Simulation summary

PET-OMat-S (machine-learned potential) gives FeTi2P2Cl2 in Cm a formation energy of -0.90 eV per atom. PBEsol+DMFT at 600 K gives CuMn2InTe4 in I-42m (double counting: following, kelvin: 600) a smaller of the magnetic-ion shares of the valence and conduction band edge states in DMFT, taken as 0 when no gap exists or a wide band sets it of 9 %. GGA-PBE gives LiLa4CuO8 in Cmmm a net spin moment of 0.00 μB per atom. MS2 predicts that SrGaGeH in P3m1 (+3% equibiaxial strain in (0001), other strain components zero) has an energy difference ΔE with respect to the unstrained lattice of 15.74 meV/atom and an average in-plane stress (tensile positive) of 4.443 GPa. r²SCAN predicts that grossite calcium dialuminate has a cell volume per atom of 12.4 A^3/atom. Measurements on it find a volume of 12.42 Å³/atom (295 K, diffraction). HSE gives Tl2Mn2O7 in Fd-3m a calculated Eg of 1.25 eV. In the lab, it shows an optical gap of 1.6 eV (pyrochlore, 295 K, onset of optical conductivity, with absorption tail below, reflectance). HSEsol predicts that alpha-lithium antimonide has a calculated Eg of 0.95 eV. Measurements on Li3Sb (P63/mmc) find a band gap of 1.0 eV (α, Na3As type, thermal gap, approximate). rev-vdW-DF2 gives Ti2CuAl in Pmmm a cell volume per atom of 15.1 A^3/atom. r²SCAN predicts that NbRe2 in I4/mmm has a formation energy of -0.08 eV per atom. r²SCAN predicts that NbCoRhAl in F-43m has a net spin moment of 0.50 μB per atom. GGA-PBE predicts that the (10-10) surface of δ-AuSn in P63/mmc (3.8 Å film) has a γ_surf of 0.43 J/m2. r²SCAN gives CaCl2 (calcium chloride) in Pa-3 a mass density of 2.37 g/cm3 and a cohesive energy per atom of 4.28 eV per atom. Measurements on CaCl2 (Pnnm) find a cohesive energy of 1217.4 kJ/mol, or 4.2058 eV per atom (298 K, standard enthalpy of atomisation). Measurements on CaCl2 (hydrophilite, Pnnm) find a density of 2.15 g/cm³. MACE-MPA-0 (machine-learned potential) gives VRuSi in F-43m (remark: without LO-TO splitting) a maximum zone-center phonon frequency (no LO-TO splitting) of 292 cm⁻¹. r2SCAN+U predicts that NaMgGaF6 in R3 has a cell volume per atom of 12.1 A^3/atom. band alignment (HSE06, as a correction to r2SCAN+rVV10) gives the (0001) facet of Na2TeBr6 in R-3 (against: CdTe) a ΔEc relative to CdTe (HSE06, most stable surface) of -0.13 eV, a HSE06 valence band offset (hole barrier) from CdTe at the most stable surface of 1.72 eV and a HSE06 min(CBO, VBO) vs. CdTe of -0.13 eV. PET-OMat-S+D3(BJ) (machine-learned potential) predicts that zincblende cadmium selenide in F-43m has a direction-averaged lattice contribution to the thermal conductivity at room temperature of 8.767 W/(m·K) and an orientation-averaged phonon thermal conductivity at room temperature for isotopically pure material of 9.083 W/(m·K). Measurements on CdSe (P63mc) find a thermal conductivity of 9 W/(m K) (295 K). r²SCAN predicts that KSbO3 (potassium metaantimonate) in I2_13 has a cell volume per atom of 15.1 A^3/atom. In experiments on KSbO3 (R-3), the volume is 15.11 Å³/atom (diffraction). r2SCAN+rVV10 predicts that Cu2CdTiSe4 in P-42m has a net spin moment of 0.00 μB per atom. GGA-PBE gives A15 V3Au in Pm-3n a formation energy of -0.06 eV per atom. r2SCAN+rVV10 gives ZrTi3Hg5 in I4mm (remark: the magnetic order is undecided) a largest site-resolved magnetic moment of 1.01 μ_B, a saturation magnetic polarisation Js of 0.00 T, a magnitude of the spin polarisation of the Fermi-level density of states of 0.0 % and an energetic preference for ferromagnetism over the lowest-lying alternative ordering of -6 meV per magnetic atom. GGA-PBE gives ordered Hf0.25Zr0.25Ti0.5IrSi in Pm a lattice constant a of 6.424 Å, a lattice constant b of 3.921 Å, a c-axis length of 7.341 Å, a mass density of 11.19 g/cm3, a mean distance to the closest neighbouring atom of 2.527 Å and a β angle of the conventional unit cell of 90.04 °. GGA-PBEsol gives Li2Si2O5 (lithium disilicate) in P1 a mass density of 2.26 g/cm3. In the lab, Li2Si2O5 (Cc) shows a density of 2.454 g/cm³. r2SCAN+U predicts that MnHfF6 in Pmn21 has a cell volume per atom of 11.1 A^3/atom. HSE gives RaMg2FeH8 in P-3m1 a calculated Eg of 3.42 eV.